Computed values

## amorphous Ge0.17Sb0.27Te0.5Se0.06
r2SCAN+rVV10 results
remark: a learned potential made the glass
mean Born charge (Ge): 2.19 e
mean Born charge (Sb): 3.02 e
mean Born charge (Se): -2.54 e
mean Born charge (Te): -2.08 e

## N2 Sc1 Zr1 (R-3m)
linear response in r2SCAN results
electron-phonon coupling λ: 0.54

## GaAl2B2P5 (R3m)
PET-OMat-S (machine-learned potential) results
remark: without LO-TO splitting
highest zone-center phonon frequency: 749 cm⁻¹

## Na7Fe3O8 (P-1)
r2SCAN+U results
energy above hull: 1 meV/atom
density: 3.13 g/cm³

## C12H11Br2HgN3O2 (P-1)
r2SCAN+rVV10 results
electrons per atom (filled shells, Hg 5d): 9.9
band centre from the valence band top (filled shells, Hg 5d): -6.62 eV
electrons per atom (filled shells, C 2p): 2.6
band centre from the valence band top (filled shells, C 2p): -5.39 eV
electrons per atom (filled shells, O 2p): 4.4
band centre from the valence band top (filled shells, O 2p): -4.00 eV

## Co1 Fe1 Rh2 (I-4m2)
PBEsol+DMFT results
largest lasting moment of a d shell in the paramagnet: 2.077 μB
largest instantaneous moment of a d shell: 2.548 μB

## Ca1 Ni1 O8 S2 (C2/m)
r2SCAN+U results
bulk modulus: 70 GPa

## As1 Cd1 P1 Sn1(110) surface (I212121), CdSnAs2-terminated, with CdSnP2 beneath, from the bulk band edges
r2SCAN+rVV10 results
surface ionization energy: 5.16 eV

## Ag1 La4 Li1 O8 (Cmmm)
HSE06 results
calculated band gap: 2.15 eV

## TiC (titanium carbide) (P-6m2)
r²SCAN results
volume: 10.8 Å³ per atom
experimental value: TiC (Fm-3m): volume 10.13 Å³/atom (diffraction)

## Ca1 F6 Li1 Pd1 (P42nm)
r²SCAN results
site moments (Pd): 0.61 μB

## N1 O1 Se2 Y3 (C2/m)
r²SCAN results
calculated least direct gap: 2.56 eV

## Au1 Ba1 Sc1 Te3 (Pnma)
r2SCAN+rVV10 results
energy above hull: 13 meV/atom
cohesive energy: 4.29 eV/atom
density: 6.95 g/cm³
formation energy with spin-orbit coupling: -1.315 eV/atom

## amorphous Al0.38Sn0.35In0.27O1.675
r2SCAN+rVV10 results
remark: a learned potential made the glass
density: 5.61 g/cm³

## C1 Hf2 Te1 (P63/mmc)
r²SCAN results
states at Fermi level with spin-orbit coupling: 0.18 per eV per atom

## Al7 Ga2 Y3 (Cmmm)
r²SCAN results
electrons per atom (filled shells, Y 4d): 2.3
band centre from the Fermi level (filled shells, Y 4d): -2.15 eV
electrons per atom (filled shells, Ga 4s): 1.0
band centre from the Fermi level (filled shells, Ga 4s): -7.56 eV
electrons per atom (filled shells, Ga 4p): 2.4
band centre from the Fermi level (filled shells, Ga 4p): -3.71 eV